| compound | symmetry | experiment | method | result |
|---|---|---|---|---|
| CrO4W | Cmmm | - | r²SCAN+U | shear modulus 124 GPa; tensile modulus 318 GPa |
| GdBiSc2O6 | Pmn21 | - | r2SCAN | shear modulus 80 GPa; tensile modulus 206 GPa |
| EuNNbO2 | P4/mmm | - | r2SCAN | shear modulus 115 GPa; tensile modulus 290 GPa |
| As2LaNi2 | I4/mmm | - | r2SCAN | shear modulus 41 GPa |
| iron(III) niobate | P-42_1m | - | r²SCAN+U | shear modulus 99 GPa; tensile modulus 258 GPa |
| CsHf2LaS6 | P-31m | - | r2SCAN | shear modulus 11 GPa; tensile modulus 29 GPa |
| beryllium silicate | I-42d | Be2SiO4 (R-3): shear modulus 98.9 GPa (isotropic average of measured elastic constants) | PBE | shear modulus 117 GPa; tensile modulus 291 GPa |
| iron borate | Pnma | FeBO3 (trigonal, R-3c): shear modulus 115.1 GPa (298 K, Hill average of single-crystal stiffnesses, Brillouin scattering) | r²SCAN+U | shear modulus 91 GPa; tensile modulus 234 GPa |
| Au3Bi2NaRb2 | R3m | - | r²SCAN+rVV10 | shear modulus 9 GPa; tensile modulus 24 GPa |
| InLaS3 | Pnma | - | r2SCAN | shear modulus 39 GPa; tensile modulus 101 GPa |
| B4IrYb | Cmmm | - | r2SCAN | shear modulus 168.7 GPa; tensile modulus 406 GPa |
| BaCdPb | P-6m2 | - | r2SCAN | shear modulus 19 GPa; tensile modulus 48 GPa |
| Be2Ge2Th | P4/nmm | - | r2SCAN | shear modulus 49 GPa; tensile modulus 127 GPa |
| AgHg2InSe4 | I-42m | - | r²SCAN+rVV10 | shear modulus 12 GPa; tensile modulus 33 GPa |
| Re2FeCoB2 | Pmc21 | - | r2SCAN | shear modulus 125 GPa; tensile modulus 330 GPa |
| Bi2KZn | I4/mmm | - | r2SCAN | shear modulus 12 GPa; tensile modulus 30 GPa |
| ThSe2 | Fm-3m | - | r²SCAN+rVV10 | shear modulus 23.3 GPa; tensile modulus 63.9 GPa |
| sodium gallium hydride | P3_121 | - | r2SCAN | shear modulus 8.8 GPa; tensile modulus 22 GPa |
| double perovskite F6InK2Li | - | - | r2SCAN | shear modulus 25.9 GPa; tensile modulus 66 GPa |
| MoMnP | Pnma | - | r2SCAN | shear modulus 107 GPa; tensile modulus 272 GPa |
| BeCu2SiY | I4mm | - | PBE | shear modulus 64 GPa; tensile modulus 160 GPa |
| sodium periodate | P-1 | - | PBE | shear modulus 4.4 GPa; tensile modulus 10 GPa |
| Ti5Si2C3 | R-3m | - | r2SCAN | shear modulus 142 GPa; tensile modulus 340 GPa |
| Ag2Pb3Se4 | R-3m | - | r²SCAN+rVV10 | shear modulus 22 GPa; tensile modulus 58 GPa |
| Ni6SiO8 | Fm-3m | - | r²SCAN+U | shear modulus 106 GPa; tensile modulus 269 GPa |
| B2ReY | Pnma | - | r2SCAN | shear modulus 143.2 GPa; tensile modulus 351 GPa |
| LaRhZn | Pnma | - | r2SCAN | shear modulus 23 GPa; tensile modulus 64 GPa |
| GdMg7 | R-3m | - | PBE | shear modulus 15 GPa; tensile modulus 39 GPa |
| CeCo2Si2 | I4/mmm | - | PBE | shear modulus 85 GPa; tensile modulus 212 GPa |
| BeMn(BO3)2 | R-3 | - | r²SCAN+U | shear modulus 107 GPa; tensile modulus 272 GPa |
| Co4LuP3 | P4/mmm | - | r2SCAN | shear modulus 115 GPa; tensile modulus 288 GPa |
| Ru3Ta | P6_3/mmc | - | PBE | shear modulus 95 GPa; tensile modulus 255 GPa |